First-principles data

tarapacaite (K2CrO4) / PBEsol / lattice constant b 5.850 Å / lattice constant c 10.347 Å; vs observed: a = 7.663, b = 5.922, c = 10.388 Å (diffraction, on the paper's own axes)